Simulation summary

r²SCAN gives tetragonal Co3RuIr4 [P4/mmm] a Co 3d projected DOS at the Fermi level (states/eV per Co atom) of 1.19, a Ru 4d projected DOS at the Fermi level (states/eV per Ru atom) of 0.90 and an Ir 5d projected DOS at the Fermi level (states/eV per Ir atom) of 0.78. HSE06 + SOC gives tetragonal AgCuHgSiSe4 [I-4] an undoped conductivity σ divided by scattering time τ at 600 K of 0.0017 ×10¹⁸ per Ω m s and an undoped conductivity σ divided by scattering time τ at 900 K of 0.047 ×10¹⁸ per Ω m s. r2SCAN+rVV10 with HSE06 band edges predicts that Ta(110) on ZnSnF6(01-12) (remark: this method failed a lab check: a barrier's change between two metals on one substrate) has an electron injection barrier of 0.16 eV and a hole injection barrier of 6.17 eV. r²SCAN gives tetragonal Ti2MnPt [P4/mmm] a R(450 nm) of 57 %, a R(550 nm) of 55 %, a R(633 nm) of 54 % and a R(650 nm) of 54 %. r²SCAN predicts that tetragonal Mg2Au2Sb [P4/mbm] has a R(450 nm) of 75 %, a R(550 nm) of 75 %, a R(633 nm) of 76 % and a R(650 nm) of 75 %. r²SCAN gives rock-salt RbF [Fm-3m] a formation energy of -2.87 eV per atom. In experiments on it, the formation enthalpy is -549.2 kJ/mol (298 K, thermochemical table). r²SCAN gives cubic Tb4PtGa12 [Im-3m] a λ_ep of 0.29, a share of the total EPC constant due to the three lowest-frequency phonon branches of 14 %, a superconducting T_c without 4f moments of 0.00 K, an anisotropic-gap critical temperature with the 4f electrons treated as non-magnetic of 0.00 K, a Sommerfeld constant γ including the electron-phonon factor (1 + λ) of 10 mJ/(K² mol of formula units) and a DOS at E_F summed over both spin channels of 0.20 per eV per atom. r2SCAN+rVV10 gives CdSe [P63mc] a m*_DOS,e of 0.10 m₀, a hole DOS mass of 1.86 m₀, a smallest splitting between the lowest and next conduction bands near the conduction band minimum of 0.60 eV, a minimum directional electron effective mass of 0.10 m₀, a heaviest principal electron mass of 0.10 m₀ and an energy of the lowest opposite-spin conduction state above the conduction band minimum of 0.00 eV. As measured, CdSe (wurtzite, P63mc) has an electron mass of 0.13 m_e (300 K). r²SCAN predicts that Mg8ZnGa2 [C2/m] has a hyperbolic bandwidth of 0.00 eV and a mean imaginary dielectric constant ε₂ due to interband transitions at wavelengths of 800 to 2500 nm of 53. r²SCAN gives trigonal Li7In2 [P-3m1] a R(450 nm) of 28 %, a R(550 nm) of 73 %, a R(633 nm) of 81 % and a R(650 nm) of 82 %. r²SCAN predicts that Sc4Ru2RhIn [R-3m] has an ε_1 at 633 nm of -2.1 and a dielectric loss factor ε″ at 633 nm wavelength of 13. HSE gives Cu2W4O13 [P-1] a calculated minimum direct band gap of 1.76 eV. r2SCAN+rVV10 gives amorphous O0.6La0.2Al0.2 (remark: a learned potential made the glass; this method failed its lab check; its conductivities tend to be low) a 600 K thermal conductivity by the Allen-Feldman (AF) method of 0.895 W/mK. HSE06 + SOC gives monoclinic Au3P11 [Cm] a ratio of electrical conductivity to relaxation time along the highest-conductivity axis at 600 K without doping of 0.00032 ×10¹⁸ per Ω m s, a ratio of electrical conductivity to relaxation time along the highest-conductivity axis at 900 K without doping of 0.017 ×10¹⁸ per Ω m s, an undoped electrical conductivity normalised by relaxation time τ (second principal axis, 600 K) of 0.00015 ×10¹⁸ per Ω m s, an undoped electrical conductivity normalised by relaxation time τ (second principal axis, 900 K) of 0.0082 ×10¹⁸ per Ω m s, a smallest eigenvalue of the σ/τ tensor at zero doping and 600 K of 0.00013 ×10¹⁸ per Ω m s and a smallest eigenvalue of the σ/τ tensor at zero doping and 900 K of 0.0071 ×10¹⁸ per Ω m s. rSCAN predicts that tetragonal ordered Ge0.625Sn0.375 [P-4m2] (remark: doubtful: it includes the strain energy of another functional's geometry) has a formation energy of 0.08 eV per atom. r²SCAN gives orthorhombic Y4IrAl3 [Pmm2] a g(E_F) of 0.73 per eV per atom. GGA-PBEsol gives trigonal Ba3FeBi2O9 [P-3m1] (at p = 3 GPa) a lowest zone-centre optic mode frequency (negative when imaginary) of 20.55 cm⁻¹. r²SCAN predicts that an isolated Ni solute atom in trigonal Mo2C [P-31m] (remark: it replaces Mo; with a chemical potential of -0.02 eV for the replaced atom) has a ΔH_sol (elemental solute reference) of 0.86 eV. rMS-RPBEl gives VS2 [R-3m] an electronic density of states near the Fermi level (within about 0.2 eV) of 0.361 states/eV per atom, an average Fermi velocity of 1.976 10⁵ m/s, a spin polarization near the Fermi level of 38.22 % and a largest atomic spin magnetic moment of 1.070 μ_B. r2SCAN+rVV10 predicts that AgCoO2(0001) grown on WS2(0001) has a work of separation of 1.11 J/m², a smallest cross-interface atomic separation of 2.30 Å and an interfacial dipole energy of -0.257 eV. r2SCAN+U gives orthorhombic Cu3SnF8 [C222] a D(E_F) with spin-orbit interaction of 0.33 per eV per atom. r²SCAN gives orthorhombic In2WO6 [P212121] an E(VB) − E(VB−1) of 0.00 eV. r²SCAN predicts that a rhombohedral Mg3InP3(0001) slab [R3m] (remark: may be polar) has a surface energy σ of 0.87 J/m². r²SCAN predicts that Pt2Ga3 [P-3m1] has a Pt 5d projected DOS at the Fermi level (states/eV per Pt atom) of 0.16, a Ga 4s projected DOS at the Fermi level (states/eV per Ga atom) of 0.13 and a Ga 4p projected DOS at the Fermi level (states/eV per Ga atom) of 0.15.